DFT results

| Crystal | Space group | System | Theory | Remark | Result | experiment |
|---|---|---|---|---|---|---|
| CoLi5N3 | C2/m, monoclinic | - | DFT (r2SCAN) | - | magnetic moment per atom 0.00 μB/atom | - |
| BaP2 | P2_1/c, monoclinic | - | r2SCAN+rVV10 | - | calculated Kane energy parameter of the lowest vertical band-to-band transition 0.24 eV | - |
| Bi2ClI | C2/m, monoclinic | gap: HSE06, wavelength: 589, thickness: 500 | r2SCAN+rVV10 with independent particles and HSE06's gap | - | ion-clamped dielectric constant within the independent-particle approximation (IPA) 8.96 | - |
| Al2CoRu | P4/mmm, tetragonal | - | DFT (PBEsol) | - | formation energy from the elements -0.62 eV per atom | - |
| SrBeI4 | P4/nbm | - | r2SCAN+rVV10 | - | crystallographic density Dx 4.55 g/cm³; decomposition energy (negative if stable) 40 meV per atom; E_coh 3.20 eV per atom | - |
| PdSbPo | P213 | - | r2SCAN+rVV10 | - | magnetic moment per atom 0.00 μB/atom | - |
| GaLiO2 | Fd-3m, cubic | - | DFT (r2SCAN) | - | crystallographic density Dx 5.14 g/cm³; decomposition energy (negative if stable) 36 meV per atom; E_coh 4.68 eV per atom | GaLiO2 (phase not stated): density = 4187 kg/m³ (single crystal, orthorhombic 2mm) |
| LiMgSb | P63mc | - | DFT (r2SCAN) | - | magnetic moment per atom 0.00 μB/atom | - |
| HgPbTe2 | R3m, rhombohedral | atomically thin sheet, layer number N = 1 | PET-OMat-S+D3(BJ) (machine-learned potential) | - | cleavage energy Ecl 0.35 J m-2 | - |
| B1 CaSe | - | under an applied pressure of 1 GPa | DFT (PBEsol) | - | lattice constant a 5.832 Å; crystallographic density Dx 3.987 g/cm³; nearest-neighbor distance averaged over all atoms 2.916 Å; minimum first-shell distance around Se 2.916 Å; first-shell Se bond distance (max.) 2.916 Å; volume strain εV -1.802 % | CaSe (Fm-3m) at ambient pressure: density = 3.82 g/cm³; CaSe (rocksalt, Fm-3m) at ambient pressure: a = 5.91 Å |
| KAg2PS4 | I-42m | at 2 GPa | HSE06@PBE | - | calculated min. direct gap 2.442 eV | - |
| half-Heusler AlLiSi | - | - | MS2 | - | atomic volume 17.2 Å^3/atom | volume = 17.38 Å³/atom (diffraction) |
| InN3Sc2 | P-3m1, trigonal | - | hybrid DFT (HSE06) | - | calculated min. direct gap 3.348 eV | - |
| PRuTa4 | P4/mcc, tetragonal | - | PBEsol with the coupling to phonons | - | electronic heat capacity coefficient γel 45.91 mJ/(mol K²) | - |
| PtRu2W | Fm-3m, cubic | - | DFT (PBEsol) | without LO-TO splitting | highest Γ-point phonon frequency 183 cm⁻¹ | - |
| pyrite-type PtBi2 | Pa-3 | - | hybrid DFT (HSE06) | - | calculated E_gap 0.00 eV | band gap = 0 eV (β, a metal, no gap) |
| α-BeO4S | - | biaxial ε∥ = +1%, (001) plane | DFT (PBEsol) | - | atomic volume 12.0 Å^3/atom | unstrained BeO4S (I-4): volume = 11.59 Å³/atom (diffraction) |
| BrCdS2Sb | C2/m, monoclinic | - | HSE06+D3 | - | magnetic moment per atom 0.00 μB/atom | - |
| O2V(R) | - | - | DFT (PBEsol) | - | crystallographic density Dx 4.777 g/cm³; nearest-neighbor distance averaged over all atoms 1.904 Å; lattice constant a 4.536 Å; c lattice constant 2.802 Å; average V-site bond length (6 nearest neighbors) 1.909 Å | density = 4.65 g/cm³ (tetragonal, theoretical density), a = 4.551, c = 2.851 Å (rutile, 346 K) |
| Ga3Lu3O14Si2Zn | P321, trigonal | - | hybrid DFT (HSE06) | - | atomic volume 11.6 Å^3/atom | - |
| CuBr | P63mc | - | DFT (PBE) | - | calculated E_gap 0.44 eV | CuBr (F-43m): band gap = 3.08 eV |
| Np4O13Rb3 | Cmcm, orthorhombic | - | DFT (r2SCAN) | - | max. atomic moment 1.62 Bohr magnetons; Js 0.00 T; min(E_non-FM) − EFM -8.5 meV per magnetic atom | - |
| AlCu | P2_13, cubic | - | DFT (r2SCAN) | - | formation energy from the elements -0.17 eV per atom | AlCu (C2/m): formation enthalpy = -9.8 kcal/mol, or -0.212 eV/atom (298 K) |
| KLuO6Ti2 | R-3, rhombohedral | - | r2SCAN+U | - | crystallographic density Dx 5.16 g/cm³; decomposition energy (negative if stable) 43 meV per atom | - |